With r2SCAN+rVV10, we obtain for Pd2RbTe3 (R-3m) an elastic constant (C11) of 62.0 GPa, an elastic constant (C12) of 24.0 GPa, an elastic constant (C13) of 15.9 GPa, an elastic constant (C33) of 25.4 GPa, an elastic constant (C44) of 9.5 GPa and an elastic constant (C14) of -1.9 GPa. Calculations on Au4BaCaSn2 (R-3m) with r2SCAN yield an electrons per atom (filled shells, Sn 5p) of 3.2 and a band centre from the Fermi level (filled shells, Sn 5p) of -2.95 eV. With r2SCAN shifted to the HSE06 gap, we obtain for Mg3MnN3 (P63/mmc) a refractive index at 589 nm (across c) of 2.71 and a refractive index at 589 nm (along c) of 2.64. Calculations on Ca4CuZn (P4/mmm) with HSEsol yield a calculated band gap of 0.0 eV. Calculations on CLa3Tl (Pm-3m) with r2SCAN yield a plasma frequency of 2.16 eV, a rms Fermi velocity of 3.07 ×10⁵ m/s and a resistivity times mean free path of 35.3 ×10⁻¹⁶ Ω m². With r2SCAN, we obtain for Ba2CuZn2P3 (P63/mmc) a bulk over shear modulus of 1.51, a longitudinal sound speed of 4.85 km/s, a transverse sound speed of 2.87 km/s, a mean sound speed of 3.18 km/s, a Debye temperature of 335 K and a minimum lattice thermal conductivity of 0.74 W/(m K). With r2SCAN+U and HSE06, we obtain for bismuth nickelate (R3) (remark: signs depend on the cell's orientation) a piezoelectric strain coefficient (d11) of 1.2 pC/N, a piezoelectric strain coefficient (d14) of -2.4 pC/N, a piezoelectric strain coefficient (d15) of -3.2 pC/N, a piezoelectric strain coefficient (d22) of -2.0 pC/N, a piezoelectric strain coefficient (d31) of 0.5 pC/N and a piezoelectric strain coefficient (d33) of 4.9 pC/N. Calculations on ScZn5 (F-43m) with HSE06 yield a lowest optical phonon at the zone centre (negative if imaginary) of 76.57 cm⁻¹. Calculations on Cl6MgNaSm (P-31c) with r2SCAN+rVV10 shifted to the HSE06 gap yield a refractive index at long wavelengths of 1.71, an electronic permittivity of 2.92, a refractive index at 589 nm of 1.73, a birefringence at long wavelengths of 0.030, a birefringence at 589 nm of 0.032 and a Abbe number of 43. With r2SCAN, we obtain for P substituting for S in BaAu2SnS4 (I222) (1 in 16) a substitution energy of 1.6 eV. Calculations on Dy4GaS2 (Cmcm) with r2SCAN yield a London penetration depth without defects in r2SCAN, with any correction for spin-orbit coupling of 99 nm, a coherence length without defects in r2SCAN, with any correction for spin-orbit coupling of 648 nm, a product of λ and the phonons' mean square energy in r2SCAN, with any correction for spin-orbit coupling of 102 meV² and a logarithmic mean energy of the phonons that couple in r2SCAN, with any correction for spin-orbit coupling of 9.9 meV. With r2SCAN, we obtain for AlMn2Mo (Fm-3m) a unscreened plasma energy of free electrons of 3.29 eV, a lowest plasmon of 17.85 eV, a sunlight absorbed by an opaque piece of 49 %, a daylight through a 10 nm film of 21 % and a mean interband ε2 from 800 to 2500 nm of 24. Calculations on CB electrons in cesium cadmium bromide (P63/mmc) with HSE06 with spin–orbit coupling yield a Seebeck coefficient at 300 K (doping 1e+18 per cm³) of -352 μV/K, a Seebeck coefficient at 300 K (doping 1e+19 per cm³) of -168 μV/K and a Seebeck coefficient at 300 K (doping 1e+20 per cm³) of -47 μV/K. With r2SCAN, we obtain for MgO6TeZn2 (C2/c) (600 K) a lattice thermal conductivity (a) of 4.5 W/(m K), a lattice thermal conductivity (b) of 5.6 W/(m K) and a lattice thermal conductivity (c) of 6.4 W/(m K). Calculations on Ca2F6Mg (P42/mnm) with r2SCAN yield an electron effective mass of 0.60 electron masses. Calculations on GaPu (I4/mmm) (+0.75% [110] uniaxial strain) with LDA (remark: doubtful: it relaxed to a cell whose proportions differ from the given one's by over 8%) yield a magnetic moment of 2.5 μB per atom. Calculations on Ag2MgSe4Si (I-42m) (+3% [001] uniaxial strain) with r2SCAN yield a lowest optical phonon at the zone centre (negative if imaginary) of 39.66 cm⁻¹. With r2SCAN, we obtain for Ga6Ni6Y (Immm) a plasma frequency of 3.64 eV, a rms Fermi velocity of 3.42 ×10⁵ m/s, a resistivity times mean free path of 14.9 ×10⁻¹⁶ Ω m², a lowest plasma frequency of 2.65 eV, a highest plasma frequency of 4.94 eV and a resistivity times mean free path along best axis of 9.40 ×10⁻¹⁶ Ω m². When unstrained CdTe (F-43m) is measured, the volume is 34.01 Å³/atom (diffraction). Calculations on cinnabar-phase cadmium telluride (+1% [1-100] uniaxial strain) with PBEsol yield a volume of 30 Å³ per atom. Calculations on double perovskite LiBa2ReO6 (Fm-3m) with r2SCAN yield an electron density of states mass of 2.4 m_e, an effective density of conduction states at 300 K of 9.1e+19 per cm³, a distance to the next conduction band of 0.84 eV, a hole mass of 2.7 m_e, a hole density of states mass of 8.9 m_e and an effective density of valence states at 300 K of 6.6e+20 per cm³. Calculations on P-31c Ti6O(0001) on P63/mmc WSe2(0001) with r2SCAN+rVV10 (remark: this method failed a lab check: work of separation) yield a work of separation of 1.42 J/m². Calculations on Fe2Pd8Ni (C2/m) with PBEsol+DMFT yield a largest lasting moment of a d shell in the paramagnet of 3.019 μB and a largest instantaneous moment of a d shell of 3.126 μB. As measured, unstrained C (graphite, P63/mmc) has a band gap of 0.0 eV (0 K). With HSE06, we obtain for graphite (C) (P63/mmc) (-0.75% uniaxial strain along [1-100]) a calculated band gap of 0.0 eV. Measurements on NbS2 (phase not stated) find a density of 4.4 g/cm³. With r2SCAN+rVV10, we obtain for niobium disulfide (P63mc) a density of 4.42 g/cm³.